Q: What does HSE06 give for monoclinic CaAlSnN₃ (Cm)?
A: The computed minimum vertical gap between the valence and conduction bands is 2.89 eV and the theoretical density is 4.47 g/cc.

Q: What does HSE06 give for RbNaCoBr4 (P21/m)?
A: The computed minimum vertical gap between the valence and conduction bands is 4.24 eV.

Task: estimate the HSE06 result for zincblende InP (F4̄3m) (lattice parameters and atomic positions from r2SCAN+rVV10).
Answer: computed minimum vertical gap between the valence and conduction bands 1.42 eV
As measured, it has a band gap of 1.35 eV (300 K).

Task: estimate the HSE06 result for tetragonal CrOF₃ (P4₁).
Answer: computed minimum vertical gap between the valence and conduction bands 4.02 eV

Q: What does HSE06 give for orthorhombic Na₂NiRhF₈ (Cmmm)?
A: The computed minimum vertical gap between the valence and conduction bands is 1.51 eV.

Task: estimate the HSE06 result for triclinic BaH₂SiP₄O₁₄ (P1̄).
Answer: computed minimum vertical gap between the valence and conduction bands 7.86 eV and computed electronic band gap Eg with SOC included 7.86 eV

Q: What does HSE06 give for rhombohedral TlPb₄Sb₃O₁₃ (R3m)?
A: The computed minimum vertical gap between the valence and conduction bands is 2.45 eV, the computed electronic band gap Eg with SOC included is 2.20 eV and the computed direct band gap with SOC is 2.34 eV.

Task: estimate the HSE06 result for monoclinic CaPmCuSe₃ (P2₁/m) (remark: 4f levels left out).
Answer: computed minimum vertical gap between the valence and conduction bands 1.27 eV

Task: estimate the HSE06 result for monoclinic RbAc(HF₂)₂F₂ (C2/c).
Answer: computed minimum vertical gap between the valence and conduction bands 8.90 eV, computed electronic band gap Eg with SOC included 8.82 eV and computed direct band gap with SOC 8.82 eV

Q: What does HSE06 give for orthorhombic Bi₂SiO₅ (Cmc2₁)?
A: The computed minimum vertical gap between the valence and conduction bands is 4.06 eV, the theoretical density is 7.74 g/cc and the energy relative to competing phases is 22 meV atom⁻¹.

Task: estimate the HSE06 result for monoclinic SrLaBi₂S₆ (P2₁/c).
Answer: computed minimum vertical gap between the valence and conduction bands 1.91 eV, computed electronic band gap Eg with SOC included 1.04 eV and computed direct band gap with SOC 1.57 eV

Q: What does r2SCAN give for cubic SrPaF₆ (Fm3̄m)?
A: The computed minimum vertical gap between the valence and conduction bands is 1.90 eV and the computed electronic band gap Eg with SOC included is 1.55 eV.

Task: estimate the HSE06 result for trigonal BaCa₂As₂ (P3̄m1).
Answer: computed minimum vertical gap between the valence and conduction bands 2.22 eV and computed electronic band gap Eg with SOC included 2.01 eV

Q: What does r2SCAN give for orthorhombic ZrTaN₃ (Ibca)?
A: The computed minimum vertical gap between the valence and conduction bands is 1.44 eV.

Q: What does HSE06 give for monoclinic CsLiPbS₂ (C2/m)?
A: The computed minimum vertical gap between the valence and conduction bands is 2.65 eV, the computed electronic band gap Eg with SOC included is 2.42 eV and the computed direct band gap with SOC is 2.45 eV.

Q: What does HSE06 give for tetradymite-type Sb₂Te₂Se (R3̄m)?
A: The computed minimum vertical gap between the valence and conduction bands is 0.21 eV and the computed electronic band gap Eg with SOC included is 0.15 eV.
Experiment gives Sb2Te2Se (R-3m) a band gap of 0.34 eV (296 K, optical transmission).